r²SCAN gives tetragonal TiNi2Cu [#123] a length of lattice vector a of 3.040 Å, a lattice parameter c of 5.195 Å, a theoretical density of 7.916 g/cm3 and a mean NN distance of 2.503 Å.

OFR2 predicts that γ-CuBr [#216] has a length of lattice vector a of 5.587 Å. In experiments on it, a = 5.681 Å (zinc blende).

r²SCAN predicts that tetragonal ZrCuGaGe [#129] has a length of lattice vector a of 3.827 Å and a lattice parameter c of 9.032 Å.

r2SCAN+rVV10 predicts that monoclinic GeBiSbTe4 [#8] (biaxially strained by -3.6% in the (100) plane) has a length of lattice vector a of 29.74 Å, a b of 4.110 Å, a lattice parameter c of 7.132 Å, a theoretical density of 6.983 g/cm3, a mean NN distance of 2.948 Å and a d_min(Sb–first shell) of 2.950 Å.

r²SCAN gives tetragonal SnS2 [#140] a length of lattice vector a of 6.076 Å, a lattice parameter c of 7.349 Å, a theoretical density of 4.475 g/cm3, a mean NN distance of 2.396 Å and an average distance between Sn and its 8 nearest neighbours of 3.037 Å. When SnS2 (hexagonal, P-3m1) is measured, the density is 4.51 g/cm³.

revPBE+D3 predicts that ulexite (NaCaB5O6(OH)6·5H2O) has a length of lattice vector a of 6.640 Å, a b of 8.769 Å, a lattice parameter c of 12.821 Å, a lattice angle α of 105.06 degrees, an interaxial angle β of 90.46 degrees and an angle between the a and b axes of 108.67 degrees.

PBE0 gives Tl2Cu2SnS4 [Ibam] a length of lattice vector a of 5.385 Å, a b of 11.477 Å and a lattice parameter c of 13.624 Å. When it is measured, a = 5.379, b = 11.268, c = 13.413 Å (175 K, diffraction, on the paper's own axes).

r²SCAN predicts that the point defect Al(Ge) in tetragonal SrMn2Ge2 [#139] (1/10 substitution) has a length of lattice vector a of 4.337 Å, a lattice parameter c of 11.18 Å, a mean dopant–neighbour distance over the 4 closest atoms of 2.608 Å and a ΔV_atom/V_atom of 0.529 %.

r²SCAN predicts that monoclinic Hf2ZrO [#9] (biaxially strained by +1% in the (001) plane) has a length of lattice vector a of 9.781 Å, a b of 5.667 Å, a lattice parameter c of 6.055 Å, a theoretical density of 10.92 g/cm3, a mean NN distance of 2.255 Å and a d_min(O–first shell) of 2.243 Å.

vdW-DF3-opt2 gives SrGeO3 [Pm-3m] a length of lattice vector a of 3.820 Å.

PBEsol gives S substituting for Se (5-fold site) in La4MnOSe6 [P63mc] (1 in 12) a length of lattice vector a of 9.649 Å, a lattice parameter c of 6.993 Å, a mean dopant–neighbour distance over the 5 closest atoms of 2.818 Å and a ΔV_atom/V_atom of -0.791 %.

r2SCAN+D3(BJ) gives triclinic C2H7N3O2 [#2] (at 4 GPa) a length of lattice vector a of 4.011 Å, a b of 6.145 Å, a theoretical density of 1.834 g/cm3, a mean NN distance of 1.123 Å, a d_min(N–first shell) of 1.026 Å and a first-shell N bond distance (max.) of 1.445 Å. When C2H7N3O2 (P-1) is measured, a = 4.345, b = 6.295, c = 8.543 Å (single crystal, 293 K, single-crystal X-ray diffraction, on the paper's own axes).

r²SCAN predicts that rhombohedral ordered Ga0.5Al0.5BN2 [#160] has a length of lattice vector a of 2.867 Å, a lattice parameter c of 28.30 Å, a theoretical density of 4.310 g/cm3, a mean NN distance of 1.663 Å, a d_min(Ga–first shell) of 1.860 Å and a first-shell Ga bond distance (max.) of 1.933 Å.

r²SCAN gives GeSi7 [I-42m] a length of lattice vector a of 5.465 Å, a lattice parameter c of 10.93 Å, a theoretical density of 2.739 g/cm3 and a mean NN distance of 2.359 Å.

r²SCAN predicts that the point defect Au(Pd) in monoclinic La3Pd2Ni7 [#12] (1/6 substitution) has a length of lattice vector a of 8.860 Å, a b of 5.114 Å, a lattice parameter c of 8.986 Å, a mean dopant–neighbour distance over the 12 closest atoms of 2.811 Å and a ΔV_atom/V_atom of 0.584 %.

r²SCAN predicts that the point defect Hg(Ga) (14-fold site) in tetragonal Ir3PtGa4 [#123] (1/16 substitution) has a length of lattice vector a of 2.914 Å, a lattice parameter c of 13.52 Å, a mean dopant–neighbour distance over the 14 closest atoms of 2.879 Å and a ΔV_atom/V_atom of 1.545 %.

r²SCAN predicts that zero-dimensional perovskite Cs4PbBr6 has a length of lattice vector a of 13.850 Å and a lattice parameter c of 17.458 Å. Experiment gives it a = 13.73, c = 17.32 Å (trigonal, hexagonal setting, powder X-ray diffraction).

HSE06 predicts that cubic Cu6SnMoS8 [#216] (at 2 GPa) has a length of lattice vector a of 10.76 Å, a theoretical density of 4.543 g/cm3, a mean NN distance of 2.284 Å, a d_min(S–first shell) of 2.232 Å, a first-shell S bond distance (max.) of 2.404 Å and a volume strain ε_V of -3.171 %. Experiment gives Cu6SnMoS8 (hemusite) at ambient pressure a density of 4.47 g/cm³.

r2SCAN+D3(BJ) predicts that trigonal TiPt3S8 [#164] has a length of lattice vector a of 3.517 Å, a lattice parameter c of 21.23 Å, a theoretical density of 6.496 g/cm3 and a mean NN distance of 2.396 Å.

r²SCAN predicts that monoclinic La4PdPt3Si4 [#5] (biaxially strained by -1% in the (001) plane) has a length of lattice vector a of 5.985 Å, a b of 14.48 Å, a lattice parameter c of 6.108 Å, a theoretical density of 8.530 g/cm3, a mean NN distance of 2.679 Å and a d_min(La–first shell) of 3.159 Å.

PBEsol gives tetragonal KNi2S2 [#139] a length of lattice vector a of 3.739 Å, a lattice parameter c of 12.28 Å, a theoretical density of 4.267 g/cm3 and a mean NN distance of 2.427 Å. In experiments on it, a = 3.792, c = 12.819 Å (300 K, synchrotron X-ray powder diffraction).

r2SCAN+rVV10 gives monoclinic ordered Hf0.5Zr0.5SSe [#8] a length of lattice vector a of 13.68 Å, a b of 3.711 Å, a lattice parameter c of 6.429 Å, a theoretical density of 5.669 g/cm3 and a mean NN distance of 2.587 Å.

PBEsol gives super-Cmcm InSb (under uniaxial strain of +1.2% in the [001] direction) a length of lattice vector a of 6.017 Å, a b of 6.213 Å, a lattice parameter c of 17.49 Å, a theoretical density of 7.212 g/cm3, a mean NN distance of 2.987 Å and a d_min(In–first shell) of 3.009 Å. In the lab, unstrained InSb (F-43m) shows a density of 5.76 g/cm³ (solid at its melting point).

r²SCAN predicts that Ge substituting for Ga in ZnGa2Se4 [P-42m] (1 in 8) has a length of lattice vector a of 5.495 Å, a lattice parameter c of 5.626 Å, a mean dopant–neighbour distance over the 4 closest atoms of 2.545 Å and a ΔV_atom/V_atom of 1.133 %.